Simulation summary

2H-AlN, substitutional sulfur impurity at the nitrogen site neighboring a vacancy on the nitrogen sublattice | HSE06 (remark: shallow levels aren't counted) | lowest stable charge state q_min: -2 e
VO in P63mc | PBEsol+DMFT | largest persistent d-electron local moment in the paramagnet: 0.605 μB | largest instantaneous d-shell moment m_inst: 1.868 μB | mass enhancement factor: 1.676
Mg2(BO3)F in Pnma, (111) surface, half a layer of Mg2B2O6 termination above F | r²SCAN | E − E_VBM of occupied surface states: 0.40 eV | unoccupied surface-state depth (Ec − Ess): 0.69 eV | mean tensile surface stress (τ11 + τ22)/2: 0.2 N/m
Ba2Pt6BP in R-3m | r²SCAN | orbital-resolved DOS at EF for Ba 5d (eV⁻¹ per Ba atom): 0.22 | orbital-resolved DOS at EF for Pt 5d (eV⁻¹ per Pt atom): 0.36 | orbital-resolved DOS at EF for B 2p (eV⁻¹ per B atom): 0.24 | orbital-resolved DOS at EF for P 3p (eV⁻¹ per P atom): 0.21
CoSnAs in P21/c | r²SCAN | volume: 17.9 Å³/atom
Ba2EuO4 in I4/mmm | r²SCAN | Eu local moment: 5.67 μB
BiO2 in Pnna, substitutional arsenic impurity at the bismuth site (site 1 of 2), 1 of 16 replaced | r2SCAN+D3(BJ)-ATM | calculated maximum bandgap in the neighbourhood of the Fermi energy: 1.410 eV | calculated occupied-unoccupied gap: 1.410 eV; vs experiment: undoped BiO2 (C2/c): optical gap = 2.0 eV (at an unstated temperature)
ZrRh2Ir in P4/mmm, 193Ir Mössbauer effect | r²SCAN | Ir Mössbauer isomer shift with respect to iridium metal: 1.01 mm/s
InNbO3 in R-3, 2D sheet, 2-layer | r²SCAN | surface electron affinity: 3.43 eV
BN(0001) (P63/mmc)/FeF2(110) (P42/mnm) interface | r2SCAN+rVV10 with HSE06 band edges | valence-band offset (film minus the substrate): -0.67 eV | conduction-band offset (film minus the substrate): 1.13 eV
Ba2SrThTe7 in Imm2 | r2SCAN+rVV10 | distance to the convex hull: 52 meV per atom | cohesive energy of the solid: 4.27 eV per atom | calculated density: 6.01 g/cm3 | formation enthalpy with spin-orbit coupling: -1.516 eV per atom
MnNiAs in P-62m | r²SCAN | energy gain of noncollinear order over the lowest collinear state: 0.0 meV per magnetic atom | energy lowering due to spin noncollinearity with the structure frozen: 0.0 meV per magnetic atom | stabilisation energy of non-coplanar magnetic order with respect to the lowest-energy planar or collinear order: 0.0 meV per magnetic atom | E(trial's own order) − E(lowest order found, collinear or not): 0.0 meV per magnetic atom | net magnetization per magnetic atom after relaxation of the spin directions: 0.00 μB | magnetisation with non-collinear order allowed: 0.00 T